[DFT-r2SCAN] orthorhombic VSnSb (space group No. 69): energy above the hull (EAH) = 68 meV/atom, cohesive energy = 3.61 eV/atom, Fermi-level density of states = 0.34 per eV per atom, Sommerfeld parameter γ from the bare DOS at EF = 2.37 mJ/(mol K²), theoretical density = 7.77 g/cm3, formation energy per atom including spin-orbit coupling = -0.112 eV/atom
[DFT-r2SCAN] tetragonal CsCo2P2 (space group No. 139): energy above the hull (EAH) = 0.0 meV/atom, cohesive energy = 3.95 eV/atom, Fermi-level density of states = 0.36 per eV per atom, Sommerfeld parameter γ from the bare DOS at EF = 4.25 mJ/(mol K²), theoretical density = 5.28 g/cm3
[DFT-r2SCAN] cubic YMgCuAg (space group No. 216): energy above the hull (EAH) = 50 meV/atom, cohesive energy = 3.36 eV/atom, Fermi-level density of states = 0.67 per eV per atom, Sommerfeld parameter γ from the bare DOS at EF = 6.32 mJ/(mol K²), theoretical density = 6.00 g/cm3
[DFT-r2SCAN] ScRh2Pt (space group P4/mmm): energy above the hull (EAH) = 0.0 meV/atom, cohesive energy = 5.98 eV/atom, Fermi-level density of states = 0.79 per eV per atom, Sommerfeld parameter γ from the bare DOS at EF = 7.44 mJ/(mol K²), theoretical density = 12.27 g/cm3, formation energy per atom including spin-orbit coupling = -0.822 eV/atom
[r2SCAN+rVV10] CaIrSn (space group P4/nmm): energy above the hull (EAH) = 28 meV/atom, cohesive energy = 5.03 eV/atom, Fermi-level density of states = 0.46 per eV per atom, Sommerfeld parameter γ from the bare DOS at EF = 3.21 mJ/(mol K²), theoretical density = 8.53 g/cm3, formation energy per atom including spin-orbit coupling = -0.591 eV/atom
[DFT-r2SCAN] cubic Nb6IrAu (space group No. 200): energy above the hull (EAH) = 2 meV/atom, cohesive energy = 6.45 eV/atom, Fermi-level density of states = 0.81 per eV per atom, Sommerfeld parameter γ from the bare DOS at EF = 15.20 mJ/(mol K²), theoretical density = 11.31 g/cm3, formation energy per atom including spin-orbit coupling = -0.331 eV/atom
[DFT-r2SCAN] trigonal Zr6N (space group No. 162): energy above the hull (EAH) = 18 meV/atom, cohesive energy = 6.14 eV/atom, Fermi-level density of states = 0.84 per eV per atom, Sommerfeld parameter γ from the bare DOS at EF = 13.86 mJ/(mol K²), theoretical density = 6.43 g/cm3
[DFT-r2SCAN] Ca3PtCu3 (space group C2/m): energy above the hull (EAH) = 88 meV/atom, cohesive energy = 3.71 eV/atom, Fermi-level density of states = 0.32 per eV per atom, Sommerfeld parameter γ from the bare DOS at EF = 5.39 mJ/(mol K²), theoretical density = 5.56 g/cm3, formation energy per atom including spin-orbit coupling = -0.325 eV/atom
[DFT-r2SCAN] V6Cr5Rh (space group Immm): energy above the hull (EAH) = 29 meV/atom, cohesive energy = 4.35 eV/atom, Fermi-level density of states = 0.60 per eV per atom, Sommerfeld parameter γ from the bare DOS at EF = 16.9 mJ/(mol K²), theoretical density = 7.21 g/cm3
[DFT-r2SCAN] tetragonal PdZnInGa (space group No. 107): energy above the hull (EAH) = 109 meV/atom, cohesive energy = 2.97 eV/atom, Fermi-level density of states = 0.37 per eV per atom, Sommerfeld parameter γ from the bare DOS at EF = 3.44 mJ/(mol K²), theoretical density = 8.19 g/cm3
[DFT-r2SCAN] A15 Nb3In: energy above the hull (EAH) = 33 meV/atom, cohesive energy = 5.48 eV/atom, Fermi-level density of states = 1.62 per eV per atom, Sommerfeld parameter γ from the bare DOS at EF = 15.24 mJ/(mol K²), theoretical density = 8.75 g/cm3
[DFT-r2SCAN] Y2Pt4GaAl (space group P-3m1): energy above the hull (EAH) = 30 meV/atom, cohesive energy = 5.87 eV/atom, Fermi-level density of states = 0.48 per eV per atom, Sommerfeld parameter γ from the bare DOS at EF = 9.04 mJ/(mol K²), theoretical density = 11.75 g/cm3, formation energy per atom including spin-orbit coupling = -1.169 eV/atom
[DFT-r2SCAN] Sc3InSn2 (space group C2/c): energy above the hull (EAH) = 107 meV/atom, cohesive energy = 4.06 eV/atom, Fermi-level density of states = 0.76 per eV per atom, Sommerfeld parameter γ from the bare DOS at EF = 10.68 mJ/(mol K²), theoretical density = 5.91 g/cm3, formation energy per atom including spin-orbit coupling = -0.561 eV/atom
[DFT-r2SCAN] B20 PtAl (space group No. 198): energy above the hull (EAH) = 0.0 meV/atom, cohesive energy = 5.75 eV/atom, Fermi-level density of states = 0.14 per eV per atom, Sommerfeld parameter γ from the bare DOS at EF = 0.68 mJ/(mol K²), theoretical density = 12.7 g/cm3, formation energy per atom including spin-orbit coupling = -1.079 eV/atom [experiment: Sommerfeld coefficient 0.86 mJ/(mol K²) (roughly, at low temperatures, from the heat capacity, on a single crystal), density 12.8 g/cm³ (X-ray), formation enthalpy -199.9 kJ/mol (quoted from the de Boer and Pretorius compilations)]
[r2SCAN+rVV10] trigonal ordered LaGaI0.5Br0.5 (space group No. 156): energy above the hull (EAH) = 1 meV/atom, cohesive energy = 4.32 eV/atom, Fermi-level density of states = 0.13 per eV per atom, Sommerfeld parameter γ from the bare DOS at EF = 0.90 mJ/(mol K²), theoretical density = 5.62 g/cm3, formation energy per atom including spin-orbit coupling = -1.405 eV/atom
[r2SCAN+rVV10] rhombohedral La8AsSe4S3 (space group No. 166): energy above the hull (EAH) = 4 meV/atom, cohesive energy = 5.86 eV/atom, Fermi-level density of states = 0.50 per eV per atom, Sommerfeld parameter γ from the bare DOS at EF = 18.9 mJ/(mol K²), theoretical density = 6.09 g/cm3